First-principles data

VAl in Fd-3m | r²SCAN | largest atom-resolved magnetic moment 1.45 Bohr magnetons | μ0M 0.00 T | absolute spin polarisation at the Fermi level 0.00 % | E(lowest non-FM order) − E(FM) -46 meV per magnetic atom
CrReO4 in P2/c | r2SCAN+U | largest atom-resolved magnetic moment 2.28 Bohr magnetons | μ0M 0.00 T | E(lowest non-FM order) − E(FM) -113.6 meV per magnetic atom; vs experiment: CrReO4 (C2/m): ordered moment 1.91 μB (for Cr, 2 K, neutron powder diffraction)
Y6CrGe in Pmmn | r²SCAN | largest atom-resolved magnetic moment 4.03 Bohr magnetons | μ0M 0.28 T | absolute spin polarisation at the Fermi level 25 % | E(lowest non-FM order) − E(FM) 167 meV per magnetic atom
Nb6Mn6BeSi4C in P-62m | r²SCAN (remark: the magnetic order is undecided) | largest atom-resolved magnetic moment 2.71 Bohr magnetons | μ0M 0.00 T | absolute spin polarisation at the Fermi level 0.00 % | E(lowest non-FM order) − E(FM) -65.6 meV per magnetic atom
cobalt dioxide in C2/m | r2SCAN+U | largest atom-resolved magnetic moment 0.88 Bohr magnetons | μ0M 0.00 T | E(lowest non-FM order) − E(FM) -11 meV per magnetic atom
BaMn2O4 in I41/a | r²SCAN | largest atom-resolved magnetic moment 3.10 Bohr magnetons | μ0M 0.00 T | E(lowest non-FM order) − E(FM) -55 meV per magnetic atom
Rb2Ce2Ti3O10 in Cmce | HSE06 (remark: the magnetic order is undecided) | largest atom-resolved magnetic moment 0.94 Bohr magnetons | μ0M 0.00 T | E(lowest non-FM order) − E(FM) 0.0 meV per magnetic atom
Na3CoO(CO3)2 in P-1 | r2SCAN+U | largest atom-resolved magnetic moment 2.64 Bohr magnetons | μ0M 0.00 T | E(lowest non-FM order) − E(FM) -5 meV per magnetic atom
CeMgCu4 in F-43m | r²SCAN | largest atom-resolved magnetic moment 0.72 Bohr magnetons | μ0M 0.00 T | absolute spin polarisation at the Fermi level 0.00 % | E(lowest non-FM order) − E(FM) -28 meV per magnetic atom
cupric oxide in P42/m | HSE06 | largest atom-resolved magnetic moment 0.72 Bohr magnetons | μ0M 0.00 T | E(lowest non-FM order) − E(FM) -18 meV per magnetic atom; vs experiment: CuO (monoclinic tenorite, AF1 collinear AFM phase, C2/c): ordered moment 0.68 μB (for Cu, neutron diffraction)
ZrFe6Ge4 in R-3m | r²SCAN | largest atom-resolved magnetic moment 2.72 Bohr magnetons | μ0M 0.00 T | absolute spin polarisation at the Fermi level 0.00 % | E(lowest non-FM order) − E(FM) -14 meV per magnetic atom
MnVW4Se12 in Amm2 | r2SCAN+rVV10 | largest atom-resolved magnetic moment 2.36 Bohr magnetons | μ0M 0.02 T | absolute spin polarisation at the Fermi level 28 % | E(lowest non-FM order) − E(FM) 6 meV per magnetic atom
Ni2O(O2) in R-3m | r2SCAN+U | largest atom-resolved magnetic moment 1.64 Bohr magnetons | μ0M 0.00 T | E(lowest non-FM order) − E(FM) -63.8 meV per magnetic atom
Sr3BiCuTi3O12 in R3c | r²SCAN | largest atom-resolved magnetic moment 1.01 Bohr magnetons | μ0M 0.00 T | E(lowest non-FM order) − E(FM) -29 meV per magnetic atom
AlRe2O6 in P42/mnm | r²SCAN | largest atom-resolved magnetic moment 0.53 Bohr magnetons | μ0M 0.00 T | absolute spin polarisation at the Fermi level 0.00 % | E(lowest non-FM order) − E(FM) -16 meV per magnetic atom
FeHfNS2 in P-3m1 | r2SCAN+rVV10 (remark: the magnetic order is undecided) | largest atom-resolved magnetic moment 3.67 Bohr magnetons | μ0M 0.00 T | absolute spin polarisation at the Fermi level 0.00 %